Compound; Space group; System; Theory; Remark; Calculated smallest direct gap [eV]; expt.
4H-silicon carbide; -; ε_biax = +3% in the (0001) plane, all other strains zero; GW (G0W0@PBEsol); -; 4.129; unstrained SiC (3C, F-43m): smallest direct gap 6.0 eV (298 K)
calcium hafnium zirconium oxide Ca2HfZrO6; Fm-3m, No. 225; -; SCAN; -; 4.030; -
intermetallic K2Pt; Fm-3m, No. 225; -; GW (G0W0@PBE); -; 2.516; -
magnesium zinc oxide MgZnO2; P3m1, No. 156; uniaxial strain ε = -3% along [0001]; TPSS; -; 1.978; MgZnO2 (alloy, P63mc): band gap 4.5 eV (film)
K2TlScBr6; Fm-3m; at 8 GPa; DFT-PBE; -; 1.697; -
OsAl2; I4/mmm; -1% biaxial strain in the (110) plane; mBJ; -; 1.339; -
bulk Janus 2H-MoSSe; -; biaxial ε∥ = +1%, (0001) plane; GFN1-xTB (tight binding); doubtful: it relaxed to a cell whose proportions differ from the given one's by over 8%; 1.171; -
barium magnesium antimonide BaMg2Sb2; P-3m1, No. 164; keeping the BaMg2Bi2 lattice; HSE06@PBE; -; 1.990; -
antifluorite Li2S; Fm-3m; +2.4% biaxial strain in the (111) plane, other dimensions held; HSE06@PBE; -; 5.078; -
2H-CuGaO2; P63/mmc; -1% biaxial strain in the (0001) plane; DFT-PBE; -; 1.498; unstrained CuGaO2 (Pna21): band gap 1.47 eV (powder, diffuse reflectance absorption edge)
half-Heusler hafnium nickel tin; F-43m, No. 216; biaxial ε∥ = +2.4%, (001) plane; DFT-PBEsol; -; 0.968; -
wurtzite zinc selenide; P63mc, No. 186; uniaxial strain ε = -0.8% along [0001]; DFT-PBE; -; 1.222; unstrained ZnSe (wurtzite, P63mc): band gap 2.8 eV
rutile SnO2; P42/mnm; -2% biaxial strain in the (001) plane; GW (G0W0@PBE); -; 2.571; unstrained SnO2 (P42/mnm): band gap 3.6 eV (bulk)
ScAl3N4; P3m1; on the lattice of GaAl3N4; PBE0; -; 5.064; -
hafnium zirconium oxide Hf3ZrO8; P-4m2, No. 115; -; GW (G0W0@PBE); -; 6.080; -
BiAgPI; R3m, No. 160; (11-20) slab, film thickness 4.1 Å; DFT-HSE06; -; 1.549; -